First-principles data

| Crystal | Space group | System | Method | Remark | Result | experiment |
|---|---|---|---|---|---|---|
| ThCr2Si2-type TlCo2S2 | No. 139 | - | r2SCAN meta-GGA | - | largest atomic moment 2.17 μB; magnetisation 0.00 T; size of the spin polarisation at Fermi level 0.0 %; lead of parallel spins over the best other order -7.7 meV per magnetic atom | ordered moment = 0.82 μB (for Co, saturated moment per Co), net moment = 0.328 μB/atom (from the saturation magnetisation) |
| Si: silicon with 1 C, 1 O, 1 Si and 1 H added, structure 6c669b | - | - | PBEsol | - | energy from the start 0.12 eV | - |
| orthorhombic manganese chromium oxide MnCrO4 | No. 63 | - | G0W0@r²SCAN | - | least direct gap within one spin by G0W0 from r2SCAN 1.40 eV; splitting of the conduction edge between the spins by G0W0 from r2SCAN 0.33 eV; band gap by G0W0 from r2SCAN 1.40 eV; splitting of the valence edge between the spins by G0W0 from r2SCAN 2.53 eV | - |
| trigonal magnesium nickel fluoride MgNiF6 | No. 149 | temperature: 300 | Boltzmann equation in r²SCAN+U | - | mean lattice thermal conductivity at 300 K by the Boltzmann equation in r2SCAN 8.02 W/(m K) | - |
| monoclinic Ni(NH3)2Br2 | No. 8 | - | r²SCAN+rVV10 | - | formation energy -0.52 eV/atom | - |
| trigonal gallium aluminum nitride GaAl2N3 | No. 164 | - | DFT (PBEsol) | - | shear modulus (Hill average) 193.2 GPa; Young's modulus (Hill average) 462.1 GPa; elastic constant C11 566.5 GPa; elastic constant C12 121.0 GPa; elastic constant C13 72.33 GPa | - |
| monoclinic Bi2Sb2SeTe5 | No. 6 | 2D form, 2L | r²SCAN+D3(BJ) | - | cleavage energy 0.33 J/m2 | - |
| LaYS3 | P3m1 | +2.4% uniaxial strain along [0001] | DFT (PBE) | doubtful | static dielectric constant 21.6 | - |
| beta-MoB2 | R-3m | C substituting for B (site 1 of 2), 1 in 16 | DFT (PBEsol) | - | substitution energy 1.33 eV | - |
| rhombohedral strontium bismuth sulfide SrBi2S4 | No. 166 | - | r²SCAN, of the electrons alone, at long wavelengths | - | birefringence 0.580; refractive index 2.894 | - |
| cubic sodium tantalum sulfide Na3TaS4 | No. 215 | - | HSE06 hybrid DFT | - | computed least direct gap 4.41 eV; density 1.90 g/cm³ | - |
| BaAuGaH4 | P63mc | - | r2SCAN meta-GGA | - | density 6.26 g/cm³; energy above competing phases 87 meV/atom; cohesive energy 2.81 eV/atom | - |
| trigonal CaAl2SiP | No. 156 | - | r2SCAN meta-GGA | - | computed band gap 0.00 eV | - |
| orthorhombic LaYO2I2 | No. 74 | - | vdW-DF-cx | - | energy of mixing from LaOI and YOI in the P4/nmm structure 14.95 meV/atom | - |
| cubic lithium copper germanide Li2CuGe | No. 216 | - | rVV10 | - | density of states within about 0.2 eV of the Fermi level 0.273 states/eV per atom; mean Fermi velocity 9.057 10⁵ m/s | - |
| tetragonal InBN2 | No. 115 | - | HSE06@PBE | - | computed smallest direct gap 2.001 eV | - |